First-principles data

Task: estimate the r2SCAN and HSE06 result for chalcopyrite copper iron sulfide.
Answer: electronic permittivity 10.2, ionic permittivity 2.92, refractive index 3.19, birefringence 0.009, reflectance below the gap 0.273 and electronic polarisability 12.9 Å³ per formula unit

Q: What does r2SCAN give for Ta$_3$HfBe$_8$ in Fmmm?
A: The volume is 11.7 Å³/atom.

Task: estimate the PBEsol result for NaGaSb in C2/m.
Answer: mean distance from the Sb site to its 7 nearest neighbours 2.972 Å

Task: estimate the r2SCAN+rVV10 result for CrBa$_5$N$_5$ in C2/m.
Answer: electrons outside the atoms per formula unit 0.29

Q: What does r2SCAN give for ZnCu$_2$SiTeS$_3$ in Cm (remark: signs depend on the cell's orientation)?
A: The electrons' part of the Pockels coefficient (r51) is -1.41 pm/V, the electrons' part of the Pockels coefficient (r13) is -1.47 pm/V, the electrons' part of the Pockels coefficient (r53) is -0.73 pm/V, the electrons' part of the Pockels coefficient (r33) is -1.04 pm/V, the electrons' part of the Pockels coefficient (r31) is -0.69 pm/V and the electrons' part of the Pockels coefficient (r11) is -0.24 pm/V.

Task: estimate the r2SCAN+rVV10 result for KHoZnSe3 in Cmcm.
Answer: formation energy -1.63 eV/atom

Q: What does HSE06 give for NbPrBa$_2$O$_6$ in R$\bar{3}$ (remark: 4f levels left out)?
A: The theoretical band gap is 4.63 eV.

Task: estimate the r2SCAN+rVV10 result for AuCsS$_2$ in P4/mbm.
Answer: distance to the next valence band 0.00 eV

Q: What does r2SCAN give for Ga$_2$Pt$_4$Ba$_3$ in C2/m?
A: The nearest neighbours (Pt–Ga) is 2.47 Å and the nearest neighbours (Ba–Pt) is 3.15 Å.

Q: What does r2SCAN give for the (1 2 $\bar{1}$) surface plane of euclase (BeAlSiO$_5$H) (terminated by Be (out of BeO$_3$), with 2 O, BeH, 3 O (out of BeO$_3$) and O beneath, from the bulk band edges)?
A: The surface electron affinity is 1.49 eV.

Q: What does r2SCAN+rVV10 give for C$_5$H$_6$Br$_2$N$_2$O$_2$ in Pnma?
A: The hole mass (along a) is 1.3 m_e, the hole mass (along c) is 3.1 m_e and the hole mass (along b) is 7.0 m_e.

Q: What does r2SCAN+U give for Co$_2$GeO$_3$ in P$\bar{1}$ (T = 600 K)?
A: The lattice thermal conductivity is 2.4 W/(m K), the isotopically pure lattice thermal conductivity is 2.4 W/(m K), the lattice thermal conductivity in 100 nm grains is 1.9 W/(m K), the lattice thermal diffusivity is 0.75 mm²/s, the isochoric heat capacity is 3.14 MJ/(m³ K) and the heat capacity weighted anharmonic linewidth percent of frequency is 6.6.

Task: estimate the r2SCAN result for Rh$_3$Ta in R$\bar{3}$m.
Answer: interband ε2 (3 eV) 42 and interband ε2 (5 eV) 11

Q: What does r2SCAN give for InZr$_4$C$_2$S in P$\bar{6}$m2?
A: The states at the Fermi level per eV per atom of its element (Zr 4d) is 0.34, the states at the Fermi level per eV per atom of its element (In 5s) is 0.028, the states at the Fermi level per eV per atom of its element (In 5p) is 0.12, the states at the Fermi level per eV per atom of its element (C 2p) is 0.023 and the states at the Fermi level per eV per atom of its element (S 3p) is 0.021.

As measured, CdSe (P63mc) has a zone-centre TO phonon of 174 cm⁻¹ (wurtzite, E1, Raman).
Q: What does HSE06 give for wurtzite CdSe in P63mc (remark: the highest polar mode's)?
A: The TO phonon at Γ is 164 cm⁻¹.

Q: What does r2SCAN+rVV10 give for Fd-3m MgAl2O4(100) on P213 ZrOS(100), fit 2?
A: The shortest distance across is 1.94 Å and the interface dipole is 1.07 eV.

Experimentally, Fe3O4 (Fd-3m) has a formation enthalpy of -1120 kJ/mol (298 K, thermochemical tables).
Task: estimate the r2SCAN result for magnetite (iron(II,III) oxide) in Fd$\bar{3}$m.
Answer: formation energy -1.64 eV/atom

Q: What does r2SCAN give for Pd$_6$P in P2$_1$/c?
A: The shear modulus is 30.7 GPa, the Young's modulus is 86.6 GPa, the Poisson ratio is 0.41, the density is 10.6 g/cm³, the hydrostatic bulk modulus is 163 GPa and the universal anisotropy index is 1.6.

Q: What does LDA give for a vanadium dopant on a copper site in chalcopyrite copper aluminum disulfide in I$\bar{4}$2d (1-in-10 replacement)?
A: The net spin moment of the cell is 4 μB and the largest spin moment on one atom is 3.490 μB.

Task: estimate the r2SCAN result for D024 Pd$_3$Ti in P6$_3$/mmc.
Answer: colour CIELAB (L*) 85, colour CIELAB (a*) 1, colour CIELAB (b*) 2 and colour CIELAB (C*) 3

Q: What does r2SCAN give for cerium nitride(1 1 0) in Fm$\bar{3}$m (CeN-terminated, with CeN beneath)?
A: The work function is 2.39 eV.

Experiment gives CaCO3 (R-3c) a surface energy of 0.23 J/m² (single crystal, 298 K).
Task: estimate the r2SCAN result for the (11-1) surface of CaCO3 in Cc.
Answer: surface energy 0.81 J/m2

Q: What does HSE06 give for MnCeRbO$_4$ in Imma?
A: The sizes of the largest moments within atomic spheres (Mn) is 3.39 μB.

Task: estimate the PBEsol result for Ag$_3$SO$_4$F in P$\bar{4}$3m (uniaxial [110] strain of -2%).
Answer: theoretical band gap 0.56 eV

Q: What does r2SCAN+rVV10 give for NaRb$_2$Cs$_3$Cl$_6$ in C2/m?
A: The hole mass (at 7° from [101]) is 5.2 m_e, the hole mass (at 8° from [10−1]) is 7.2 m_e and the hole mass (along b) is 8.1 m_e.

Task: estimate the G₀W₀@r2SCAN result for Bi$_2$Si$_2$O$_7$ in C2/m.
Answer: theoretical band gap by G0W0 4.21 eV

Q: What does r2SCAN give for Fe3IrCd in C2/m (remark: the magnetic order is undecided)?
A: The magnetic moment is 1.89 μB/atom.

Q: What does r2SCAN give for InCuRhSr in R3m (remark: metallic, and in good metals electrons carry most of the heat)?
A: The bulk over shear modulus is 2.65, the longitudinal sound speed is 3.70 km/s, the transverse sound speed is 1.85 km/s, the mean sound speed is 2.08 km/s, the Debye temperature is 216 K and the minimum lattice thermal conductivity is 0.50 W/(m K).

Task: estimate the r2SCAN+rVV10 result for CrTl$_3$Sb$_2$Te$_6$ in C2/m.
Answer: site moments (Cr) 3.20 μB and site moments (Sb) 0.04 μB

Task: estimate the r2SCAN+rVV10 result for Im-3m Li(100) on I41md TaP(001).
Answer: shortest distance across 2.44 Å and contact potential -1.53 eV

Q: What does r2SCAN give for Au$_2$PtSc$_3$Si$_2$Sb in Imm2?
A: The theoretical least direct gap is 0.82 eV.

Q: What does HSE06 give for Zn$_2$MgSSeTe in P1?
A: The theoretical band gap is 2.26 eV.